DD-RSH-CAM gives a fluorine vacancy in trigonal SnB2O3F2 in P31m, trigonal (remark: further charges may be stable) a transition level above valence band (+1/-1) of 5.06 eV and a transition level below conduction band (+1/-1) of 2.12 eV.
r2SCAN+rVV10 predicts that Cs2Rb2ZnP2 in R-3m has an energy above hull of 2 meV/atom, a cohesive energy of 2.22 eV/atom and a density of 3.36 g/cm³.
r2SCAN with spin–orbit coupling predicts that hole carriers in cubic scandium carbonate in I213, cubic (remark: The holes are so heavy that they may hop rather than move in bands, which the calculation assumes) has a Seebeck coefficient at 600 K (doping 1e+18 per cm³) of 853 μV/K, a Seebeck coefficient at 600 K (doping 1e+19 per cm³) of 655 μV/K, a Seebeck coefficient at 600 K (doping 1e+20 per cm³) of 456 μV/K and a Seebeck coefficient at 600 K (doping 1e+21 per cm³) of 255 μV/K.
r2SCAN meta-GGA predicts that tetragonal CrZn2Ga in P4/mmm, tetragonal has a largest spin moment within a sphere of 3.25 μB.
r2SCAN meta-GGA predicts that orthorhombic ordered Mg0.25Zn0.75Ag in Pmm2, orthorhombic has an absorption of a small sphere in water (400 to 700 nm) of 16 μm²/μm³ and an absorption of a small sphere in water (700 to 1350 nm) of 2.7 μm²/μm³.
r2SCAN+rVV10 gives amorphous Hf–Al–O–N (36.8 at.% Hf, 1.9 at.% Al, 30.6 at.% O and 30.6 at.% N) (remark: a learned potential made the glass) a Cahill-Pohl minimum thermal conductivity at 300 K of 0.91 W/(m K), a Cahill-Pohl minimum thermal conductivity at high temperature of 1.0 W/(m K), a longitudinal speed of sound of 4.88 km/s and a transverse speed of sound of 2.55 km/s.
r2SCAN meta-GGA predicts that tetragonal Cs3Mg2H7 in I4/mmm, tetragonal has an energy above hull of 35 meV/atom, a cohesive energy of 2.13 eV/atom and a density of 3.55 g/cm³.
DFT (PBEsol) gives cubic Cu3AsS4 in P-43m, cubic (+2% uniaxial strain parallel to [110]) a volume of 18.0 Å³/atom. In the lab, unstrained Cu3AsS4 (Pmn21) shows a volume of 18.37 Å³/atom (diffraction).
DFT-LDA predicts that monoclinic InPS in C2/m, monoclinic has a calculated smallest direct gap of 0.891 eV.
r2SCAN meta-GGA gives TbRhSb in Pnma a reflectance (450 nm) of 40 %, a reflectance (550 nm) of 40 %, a reflectance (633 nm) of 42 % and a reflectance (650 nm) of 41 %.
r2SCAN meta-GGA gives rhombohedral FrBi(SeO4)2 in R-3, rhombohedral a nearest neighbours (Se–O) of 1.62 Å, a nearest neighbours (Bi–O) of 2.35 Å and a nearest neighbours (Fr–O) of 3.26 Å.
r2SCAN+D3(BJ)-ATM gives monoclinic CaLa2ZrO6 in P21/c, monoclinic a calculated band gap of 4.78 eV.